DFT results

Crystal; Symmetry; Case; Theory; Remark; Result; observed
SnCuY; Pnma; -; r²SCAN; -; "zz component of the Y electric-field-gradient tensor in its principal axis system -1.61 ×10²¹ V/m²; η of the EFG at Y 0.56; zz component of the Cu electric-field-gradient tensor in its principal axis system 1.39 ×10²¹ V/m²; η of the EFG at Cu 0.20; Cu NQCC (absolute value) 7.39 MHz; Cu NQR frequency ν_NQR (highest line) 3.72 MHz"; -
Li₃K₃As₂; R3̄m; -; r2SCAN+rVV10; -; "E_hull 37 meV/atom; cohesive energy Ec 2.33 eV per atom; mass density 2.14 g/cm³"; -
defect chalcopyrite ZnGa2Te4; I-4; -; r²SCAN; -; K0 35 GPa; ZnGa2Te4 (alloy, I-42m): bulk modulus 39.8 GPa (295 K, diamond-anvil X-ray diffraction to 12.1 GPa)
Al5AsSb4; I-4m2; -; PET-MAD-S 1.6 (machine-learned potential); without LO-TO splitting; highest phonon wavenumber at q = 0 (without LO–TO splitting) 347 cm^-1; -
MnBaSe₂; P2₁/c; -; HSE; -; calculated band gap 3.4 eV; -
MoW₃Te₂Se₆; P6̄m2; -; r2SCAN+rVV10 and r2SCAN; signs depend on the cell's orientation; piezo constant e22 -0.09 C m⁻²; -
HgPbTl₂Cl₆; R3; -; HSE; -; calculated band gap 2.8 eV; -
ZrMg₂O₄ (010) surface; C2/m; 5.0 Å film; r2SCAN+rVV10; -; surface energy per unit area 1.9 J/m^2; -
Pb₃B₃O₁₀N; Pnma; on the r2SCAN structure; DD-RSH-CAM with spin-orbit coupling; -; calculated band gap 5.7 eV; -
Cu2HgSnTeSe3; Cm; -; r2SCAN+rVV10; -; "mean Bader effective charge QB of Cu 0.37 e; mean Bader effective charge QB of Hg 0.33 e; mean Bader effective charge QB of Sn 1.09 e; mean Bader effective charge QB of Te -0.30 e; mean Bader effective charge QB of Se -0.62 e"; -
RhNiCo; Imm2; -; r²SCAN; -; volume per atom 12 Å^3/atom; -
Zn₂Rh₄MnZr; P4/mmm; -; r²SCAN; -; "shortest Mn–Rh bond length 2.62 Å; shortest Rh–Zn bond length 2.62 Å; shortest Zr–Rh bond length 2.69 Å"; -
CdRh₅; P4/mmm; +2.4% uniaxial strain along [110], other dimensions held; GGA-PBEsol; -; lowest zone-center optical phonon frequency (negative if imaginary) 77.98 cm^-1; -
TcPaO₅; C2/c; -; r²SCAN; -; "shortest Tc–O bond length 1.91 Å; shortest Pa–O bond length 2.06 Å"; -
Nb₃Sb; Pm3̄n; -; PBEsol+SOC; -; "temperature coefficient of resistivity at room temperature 0.37 % per K; ρ(77 K) 8.4 uOhm cm; resistivity of a 8 nm nanowire along the most favorable of the three axes at room temperature 94 uOhm cm; current-weighted average electron MFP ⟨ℓ⟩ at room temperature 5.7 nm; Drude momentum relaxation time at room temperature 14 fs; electronic thermal conductivity from the Wiedemann–Franz law at room temperature 11 W/(m·K)"; -
luzonite-type Ga₃InP₄; -; Mg_In, in the growth that favours it most; r2SCAN with HSE06 band edges; -; formation energy ΔEf with the Fermi level at the center of the bandgap 0.34 eV; -
KCsCl₆; P2/m; -; r2SCAN+rVV10; -; E(VB) − E(VB−1) 0.01 eV; -
AuAsO₃; C2/m; -; r²SCAN; -; "Au 5d projected DOS at the Fermi level (states/eV per Au atom) 0.076; As 4s projected DOS at the Fermi level (states/eV per As atom) 0.008; As 4p projected DOS at the Fermi level (states/eV per As atom) 0.001; O 2p projected DOS at the Fermi level (states/eV per O atom) 0.012"; -
Au₂SeS; Cm; -; r2SCAN+rVV10; -; "energy per unit area required to peel a layer from the bulk 26.4 meV/Å^2; per-atom exfoliation energy 148 meV/atom; vacuum potential jump across the isolated layer 0.42 eV"; -
P63/mmc AuSn(10-11) on F-43m BeSe(110); -; -; r2SCAN+rVV10; this method failed a lab check: work of separation; work of interfacial separation 0.418 J/m^2; -
ZnAgCu₂Mg₂Sc₂; P4̄m2; -; r²SCAN; -; "Im ε_inter at ħω = 0.5 eV 87; Im ε_inter at ħω = 0.75 eV 45; Im ε_inter at ħω = 1 eV 28; Im ε_inter at ħω = 1.25 eV 19; Im ε_inter at ħω = 1.5 eV 11; Im ε_inter at ħω = 2 eV 7.4"; -
MgCd₄S₅; I4̄m2; -; PET-OMAD-S (machine-learned potential); -; ΔEf -0.8 eV per atom; -
Sr3Ga2N4; C2/c; at 600 K; r²SCAN; -; "phonon frequency at which cumulative κ_lat reaches 50% of the total 55 cm^-1; phonon frequency at which cumulative κ_lat reaches 90% of the total 167 cm^-1"; -
Sn₂Mg₃CuS₈; Imm2; -; r²SCAN; -; K0 70 GPa; -
V4AlC3 MAX phase; P63/mmc; -; r²SCAN; -; K0 232 GPa; -
Sc₂SiGeSe₆; R3; -; rVV10; -; lowest zone-center optical phonon frequency (negative if imaginary) 72.87 cm^-1; -
HgCu₂SiSe₃S; Cm; n-type conduction; HSE06+SOC; -; "peak thermoelectric power factor per relaxation time at room temperature 3.2 ×10¹⁰ W/(m K² s); peak thermoelectric power factor per relaxation time at 600 K 12 ×10¹⁰ W/(m K² s); peak thermoelectric power factor per relaxation time at 900 K 24 ×10¹⁰ W/(m K² s)"; -
Ibam SiS₂ (100) on Pnma SrCaSi (001); -; -; r2SCAN+rVV10 with HSE06 band edges; -; "barrier height for holes going from SiS₂ to SrCaSi -3.01 eV; barrier height for electrons going from SrCaSi to SiS₂ 0.02 eV"; -
Zr₇Ba₂O₁₆; R3̄; Ba_Zr, site 18f at 0.0 0.37 0.88; r2SCAN with HSE06 band edges; further charges may be stable; "zero-phonon line (ZPL) for electron capture at q = -1 3.85 eV; structural relaxation energy after a defect of charge -1 captures an electron 1.43 eV; mean phonon energy ħω for electron capture at q = -1 56 meV; Huang–Rhys factor S (lower bound, electron capture, q = -1) 25.5; configuration-coordinate crossing-point barrier for electron capture by the -1 charge state 1.01 eV; PL band maximum ħω_max for radiative capture of a CBM electron in charge state -1 2.41 eV"; -
Ga₄CdAs₄Se; R3m; In_Cd; r2SCAN with HSE06 band edges; -; "(0/+) CTL above the VBM 1.11 eV; (0/+) CTL below the CBM 0.00 eV"; -
RhGaInS₄; Imma; -; r²SCAN; -; K0 79 GPa; -
Pt₆Co₂FeHf₃; C2/m; -; MACE-MPA-0 (machine-learned potential); -; K0 240 GPa; -